First-principles data

DFT-HSE06 gives BeCN2 in I-4m2 (at 10 GPa) a lattice constant a of 2.870 Å, a lattice constant c of 8.502 Å, a density of 2.326 g/cm³, a mean distance to the nearest neighbour of 1.334 Å, a shortest distance from Be to its first shell of neighbours of 1.701 Å and a longest distance from Be to its first shell of neighbours of 1.701 Å.
DFT-HSE06 predicts that Ba3As2Sb in P-62m (-2.4% biaxial strain in the (10-10) plane) has a volume of 37 Å³/atom.
DFT-r2SCAN predicts that Zn₂Y₅ in C2/c has a plasma frequency of 1.64 eV, a rms Fermi velocity of 2.11 ×10⁵ m/s, a resistivity times mean free path of 40.9 ×10⁻¹⁶ Ω m², a lowest plasma frequency of 1.42 eV, a highest plasma frequency of 2.00 eV and a resistivity times mean free path along best axis of 28.0 ×10⁻¹⁶ Ω m².
r2SCAN+rVV10 gives Mo0.25W0.75S2 on MoTe2 a binding energy of 17.5 meV/Å², a spacing of 3.66 Å and an interface dipole of 0.0769 eV.
DFT-r2SCAN predicts that platinum digermanide in P2₁/c has a mean Bader charge (Pt) of -0.91 e and a mean Bader charge (Ge) of 0.45 e.
HSE06+SOC gives n-type carriers in beta-tin monosulfide in Cmcm a Seebeck coefficient at 900 K (doping 1e+18 per cm³) of -166 μV/K, a Seebeck coefficient at 900 K (doping 1e+19 per cm³) of -310 μV/K and a Seebeck coefficient at 900 K (doping 1e+20 per cm³) of -156 μV/K.
r2SCAN+rVV10 with HSE06 band edges gives a film of P6₃/mmc InGaO₃(112̄0) on Pm3̄m scandium fluoride (110) a valence offset (film less substrate) of 2.68 eV and a conduction offset (film less substrate) of -2.82 eV.
DFT (LDA) gives CdPb₂I₆ in P3̄1m a computed band gap of 2.2 eV.
DFT-r2SCAN predicts that Ti4Ga3 in P6/mmm has a volume of 16 Å³/atom.
r2SCAN+rVV10 gives TlBr₃Cl in P1 an energy of formation of -0.5 eV/atom.
DFT-r2SCAN predicts that the v(Lu)⁰ defect in LuAG garnet (Lu-rich regime) has a defect formation energy of 14.8 eV.
DFT-PBE predicts that tetrahydroxydiboron in P2₁/c (remark: it relaxed far from the starting structure) has a volume of 11 Å³/atom. Experimentally, it has a volume of 8.98 Å³/atom (273 K, diffraction).
DFT-r2SCAN predicts that InCuIrSc in F4̄3m has a mean Bader charge (Sc) of 1.60 e, a mean Bader charge (Ir) of -1.70 e, a mean Bader charge (Cu) of -0.30 e and a mean Bader charge (In) of 0.40 e.
DFT-r2SCAN gives manganese borohydride in I4₁/acd a Neel temperature of 99 K, a mean field temperature of 147 K, a Curie Weiss temperature of -158 K, a magnon bandwidth of 16 meV and a fastest magnon speed of 7.4 km/s.
DFT-HSE06 predicts that the Pd 3d5/2 level in In₂PdLa in Cmcm has a binding energy from the Fermi level of 334.24 eV.
r2SCAN+U gives TiCr₂La₂RaO₉ in Cmmm a net moment of 0.0 μB/atom.
DFT-r2SCAN predicts that strontium aluminate in Ama2 has a mean Bader basin volume (Sr) of 18.2 Å³, a mean Bader basin volume (Al) of 3.5 Å³ and a mean Bader basin volume (O) of 17.8 Å³.
DFT-r2SCAN gives CuBa₂F₆ in I4/mmm a shear modulus of 28.2 GPa, a Young's modulus of 74.2 GPa, a Poisson ratio of 0.32, a density of 5.60 g/cm³, a hydrostatic bulk modulus of 67.1 GPa and a universal anisotropy index of 0.21.
DFT-HSE06 gives La on Zr's site next to Sc on Zr's site in monoclinic ZrO2 in P21/c (remark: shallow levels aren't counted) a lowest stable charge of -2 e.
DFT-r2SCAN predicts that SrCaZn2F8 in I-4 (remark: signs depend on the cell's orientation) has a second-harmonic coefficient (d31) of -0.02 pm/V and a second-harmonic coefficient (d14) of 0.01 pm/V.
DFT-r2SCAN predicts that Bi₂AcO₄Br in P4/mmm has a nearest neighbours (Bi–O) of 2.27 Å, a nearest neighbours (Ac–O) of 2.57 Å and a nearest neighbours (Bi–Br) of 3.55 Å.
DFT-r2SCAN gives Ga₂Co₃Fe in P4/mmm a states at the Fermi level of 0.34 per eV per atom.
DFT-r2SCAN predicts that La₃B₂N₃ in P2/m has a shear modulus of 69 GPa and a Young's modulus of 170 GPa.
r2SCAN+rVV10 gives Bi₂Ba₂O₂Se₃ in C2/m (at a temperature of 300 K) a cubic forces at classical thermal displacements percent of harmonic of 20, a four phonon percent of heat carrying phonons scattering of 13 and a tunnelling percent of conductivity of 10.